[LDA] cubic potassium tantalum oxide, under uniaxial strain of +1% in the [111] direction: computed minimum direct band gap = 2.701 eV; vs experimental value: unstrained KTaO3 (Pm-3m): smallest direct gap = 4.15 eV (295 K, spectroscopic ellipsometry)
[r2SCAN] Cu2MoO4 (Fd-3m, no. 227): computed minimum direct band gap = 1.022 eV
[PBEsol0+SOC] AgPb2Br5 (C2/c, no. 15), external pressure of 1.5 GPa: computed minimum direct band gap = 3.048 eV
[HSE12s] AlSb2Se (P-1, no. 2), at the lattice parameters of InSb2Se: computed minimum direct band gap = 1.045 eV
[rSCAN] Ga2AlP3 (I-4m2, no. 119), external pressure of 3 GPa: computed minimum direct band gap = 2.068 eV
[r2SCAN+D3(BJ)-ATM] TiMoS2Te2 (P3m1, no. 156) (remark: doubtful: the gap is so narrow that the bands may be crossed or inverted): computed minimum direct band gap = 0.684 eV
[r2SCANh] C12H12N2Te2 (P-1, no. 2), +3% strain along [001], no Poisson relaxation: computed minimum direct band gap = 2.146 eV
[GW (G0W0@r2SCAN)] MgZn4S3Se2 (R3m, no. 160): computed minimum direct band gap = 3.003 eV
[DSH] Y2Si2S7 (C2/m, no. 12): computed minimum direct band gap = 3.489 eV
[HSE06+D3(BJ)] Hf4PtS6Se4 (P3m1): computed minimum direct band gap = 1.813 eV, direction-averaged hole mass mh (harmonic mean) = 0.360 m_0
[HSE06] silver aluminum disulfide (P-4m2, no. 115): computed minimum direct band gap = 2.720 eV; vs experimental value: AgAlS2 (I-42d): band gap = 3.13 eV (single crystal, room-temperature gap)
[r2SCAN] Cs2LaAgI6 (P-3m1): computed minimum direct band gap = 2.994 eV
[HSE06] InSnF5 (Immm, no. 71): computed minimum direct band gap = 3.927 eV
[HSE06+D3] HfSn2S2Se4 (Cm, no. 8), under uniaxial strain of +0.8% in the [010] direction: computed minimum direct band gap = 1.706 eV, energy difference ΔE with respect to the unstrained lattice = 0.838 meV per atom, uniaxial stress σ (positive in tension) = 0.886 GPa
[HISS] Fr2Ni3Te4(110) surface (Fmmm, no. 69), thickness t = 5.7 Å: computed minimum direct band gap = 0.466 eV
[BLYP] KLi2P (R3m): computed minimum direct band gap = 0.586 eV